* Sc4O4S3 in No. 38: DFT-r2SCAN modulus of rigidity (G) 50.1 GPa, E 132 GPa, Poisson's coefficient ν 0.31, ρ 3.63 g/cm3, bulk modulus B 117 GPa, universal anisotropic index 2.3
* MnPd4Zn in C2/m: DFT-r2SCAN g(EF) 0.32 per eV per atom
* V2RhIr3 intermetallic in No. 65: DFT-r2SCAN V–Ir nearest-neighbor distance 2.63 Å, Rh–Ir nearest-neighbor distance 2.67 Å
* δ-YH2: DFT-r2SCAN heat of formation -0.80 eV/atom; vs measured: formation enthalpy = -219.6 kJ/mol (quoted from Khatamian and Manchester's Y-H assessment)
* yttrium palladium gallium silicide Y2Pd3GaSi4 in No. 115: DFT-r2SCAN (remark: metallic, and in good metals electrons carry most of the heat) B/G 3.61, longitudinal wave speed cL 5.21 km s⁻¹, shear wave velocity 2.35 km s⁻¹, Debye velocity 2.64 km s⁻¹, T_Debye 305 K, minimum lattice thermal conductivity κ_min 0.83 W/m-K
* Cu2SnCl6 in R-3: DFT-r2SCAN (remark: doubtful) harmonic mean of the directional hole effective masses 4.604 m₀
* tin tungsten molybdenum sulfide Sn2WMo2S10 in No. 8, 2D form, 1 monolayer: r2SCAN+D3(BJ) cleavage energy Ecl 0.38 J m⁻²
* zirconium ruthenium arsenide Zr6RuAs2 in No. 189: DFT-r2SCAN unscreened free-electron (Drude) plasma energy 3.28 eV, smallest eigenvalue of the unscreened plasma frequency tensor 2.43 eV, first (lowest) plasmon energy 17.94 eV, quasi-static Q_LSPR (−ε1/ε2) at 633 nm 0.09, fraction of incident sunlight absorbed by an opaque specimen 41 %, visible light transmittance of a 10 nm film 23 %
* Sc3InS in Pm-3m: PET-MAD-S 1.6 (machine-learned potential) shear modulus (VRH average) 41.19 GPa, Young's modulus E in the Hill approximation 105.7 GPa, single-crystal elastic constant C11 180.3 GPa, single-crystal elastic constant C12 31.58 GPa, single-crystal elastic constant C44 27.13 GPa, polycrystalline Poisson's ratio ν (Hill average) 0.283
* rhodium boride RhB in No. 194: r2SCAN + SOC (remark: The undoped crystal's own electrons and holes change the coefficient by 10 μV/K or more up to 10²¹ per cm³ at 300 K, up to 10²¹ at 600 K and up to 10²¹ at 900 K, and the second set's often at heavier doping and lower temperature too. Those values hang on the overlap, and on giving electrons and holes the same relaxation time. r2SCAN can close a real gap. HSE06 gives these bands no gap) Seebeck tensor component Saa at room temperature without doping 1 μV/K, Seebeck tensor component Saa at 600 K without doping 3 μV/K, Seebeck tensor component Saa at 900 K without doping 5 μV/K, intrinsic c-axis thermopower at room temperature -2 μV/K, intrinsic c-axis thermopower at 600 K -4 μV/K, intrinsic c-axis thermopower at 900 K -7 μV/K
* Sc4CoRhCu2 intermetallic in No. 166: DFT-r2SCAN Sc 3d contribution to N(EF) in states per eV per Sc atom 0.65, Co 3d contribution to N(EF) in states per eV per Co atom 0.34, Rh 4d contribution to N(EF) in states per eV per Rh atom 0.18, Cu 3d contribution to N(EF) in states per eV per Cu atom 0.14
* LiBa3RuIrO9 in No. 186: DFT-r2SCAN Ru–O nearest-neighbor distance 1.86 Å, Ir–O nearest-neighbor distance 1.88 Å, Li–O nearest-neighbor distance 2.10 Å, Ba–O nearest-neighbor distance 2.90 Å
* scandium osmium germanide ScOsGe in No. 189, 189Os Mössbauer spectrum: DFT-r2SCAN δ(Os) relative to the ¹⁸⁹Ir source 0.44 mm/s
* BaSrCu2S2F2 in P4mm, holes: r2SCAN + SOC 600 K Seebeck coefficient when doped to 1e+18 carriers per cubic centimeter 715 μV/K, 600 K Seebeck coefficient when doped to 1e+19 carriers per cubic centimeter 516 μV/K, 600 K Seebeck coefficient when doped to 1e+20 carriers per cubic centimeter 318 μV/K, 600 K Seebeck coefficient when doped to 1e+21 carriers per cubic centimeter 124 μV/K
* VIr intermetallic in No. 63: DFT-r2SCAN magnetization M 0.00 Bohr magnetons per atom
* Rb2RuCl4F2 in No. 12: r2SCAN+rVV10 E_hull 8 meV atom⁻¹, crystal binding energy relative to isolated atoms 3.63 eV/atom, ρ 3.43 g/cm3